[experimental] AlPO4 (P3221, 298 K): Enthalpy of tridymite-form AlPO4 minus that of berlinite (quartz form) at 298 K, per mole of AlPO4 (positive: tridymite is less stable; uncertainty 1.4 kJ/mol). This is the room-temperature tridymite, space group not stated, whose framework is P21 only when heated: value = 5.1 kJ/mol
[experimental] AlNi3 (Pm-3m, polycrystal, 1505 K): Partial molar enthalpy of mixing of Ni in Al-rich γ'-(Ni,Pt)3Al with 9.8 at.% Pt replacing Ni (26.4 at.% Al) at 1505 K, per mole of Ni, relative to pure solid Ni; negative is exothermic: value = -10.5 kJ/mol